| Compound | Space group | System | expt. | Method | Remark | Result |
|---|---|---|---|---|---|---|
| Pb2MgSe2Te | Immm | - | - | GW (G0W0 from r2SCAN) | - | calculated direct band gap 1.850 eV |
| ZrHfO4 | P-4m2 | - | - | TASK | - | calculated direct band gap 5.599 eV |
| Al2CuAsSe2 | I-4m2 | on the lattice of CuAl2PSe2 | - | M06-2X | - | calculated direct band gap 4.502 eV |
| C7H7ClO4 | P-1 | at 1 GPa | - | mBJ | - | calculated direct band gap 3.428 eV |
| Cd8S6TeSe | Pm | - | - | hybrid DFT (HSE06) | - | calculated direct band gap 1.891 eV; optical transition energy (median) 6.353 eV |
| Be2BaP2 | I4/mmm | - | - | HSE12 | - | calculated direct band gap 1.173 eV |
| Mo2ScInO8 | P-3m1 | - | - | BLYP | - | calculated direct band gap 3.212 eV |
| In3GaP3Sb | Amm2 | - | - | DFT (PBEsol) | doubtful: the gap is so narrow that the bands may be crossed or inverted | calculated direct band gap 0.136 eV |
| AlGa2InSb4 | I-4 | - | - | DSH | - | calculated direct band gap 1.024 eV |
| AlPS4 | I-4 | +1% biaxial strain in the (001) plane | - | B1WC | - | calculated direct band gap 3.772 eV |
| HgZrSe2 | R3m | - | - | HLE17 | - | calculated direct band gap 0.407 eV |
| AuCaO2 | C2/m | - | - | DSH | - | calculated direct band gap 2.727 eV |
| NaHSe | P4/nmm | on the lattice of NaHS | - | LC-ωPBE | - | calculated direct band gap 8.646 eV; optical transition energy (median) 13.31 eV |
| SnCuYS3 | Ama2 | - | - | r2SCANh+SOC | - | calculated direct band gap 2.427 eV |
| BaCu2O2 | I41/amd | - | - | rSCAN | - | calculated direct band gap 1.549 eV |
| AlSc2N3 | P-3m1 | -0.5% biaxial strain in the (0001) plane | - | DFT (r2SCAN) | - | calculated direct band gap 2.259 eV |
| Ti2KCsO12I2 | C2 | +1.6% biaxial strain in the (001) plane | - | hybrid DFT (HSE06) | - | calculated direct band gap 3.779 eV; E_strain 1.930 meV/atom; average in-plane stress (σxx + σyy)/2 (tensile > 0) 1.154 GPa |
| Hg3ZnSTe3 | R3m | +3.6% shear strain between [11-20] and [0001] | - | evGW@r2SCAN | - | calculated direct band gap 0.385 eV |
| SnSi5 | Imm2 | - | - | evGW0@PBEsol | - | calculated direct band gap 1.062 eV |
| Sr2GeO4 | I4/mmm | +2% biaxial strain in the (001) plane, other dimensions held | - | RS-DDH | - | calculated direct band gap 5.550 eV |
| Hf2ZrCaO7 | C2 | +2% biaxial strain in the (001) plane | - | hybrid DFT (HSE06) | - | calculated direct band gap 6.158 eV; E_strain 7.524 meV/atom; average in-plane stress (σxx + σyy)/2 (tensile > 0) 3.829 GPa |
| ZrSeTe | I2_12_12_1 | - | - | evGW0@r2SCAN | - | calculated direct band gap 2.702 eV; optical transition energy (median) 5.132 eV |
| SnZn2SiAs3P | P1 | - | - | hybrid DFT (HSE06) | - | calculated direct band gap 1.613 eV |
| WYN3 | P2_1/m | - | - | hybrid DFT (HSE06) | - | calculated direct band gap 2.339 eV |
| SnPbSi2S6 | P312 | - | - | r2SCAN+rVV10 | - | calculated direct band gap 1.225 eV |
| ZnKP | - | (11-20)-oriented film, about 8 Å thick, with Cs for the outermost K | - | DFT (LDA) | - | calculated direct band gap 1.064 eV |
| InGaAl2Sb4 | I-4 | - | - | DFT (LDA) | - | calculated direct band gap 0.430 eV |
| PbO | Pnma | at 1 GPa | PbO (P4/nmm) at ambient pressure: smallest direct gap 2.84 eV (300 K, optical absorption) | hybrid DFT (HSE06) | - | calculated direct band gap 2.680 eV |
| 33R-SiC | - | -2.4% biaxial strain in the (10-10) plane | unstrained SiC (cubic, F-43m): smallest direct gap 6.0 eV (300 K) | hybrid DFT (HSE06) | - | calculated direct band gap 4.084 eV |
| Ca2LaTaO6 | R-3 | - | - | hybrid DFT (HSE06) | - | calculated direct band gap 5.535 eV; harmonic mean of the directional hole effective masses 2.644 m0 |
| BeO | F-43m | -1.5% biaxial strain in the (001) plane | unstrained BeO (wurtzite, P63mc): band gap 10.6 eV | GLLB-SC | - | calculated direct band gap 11.33 eV |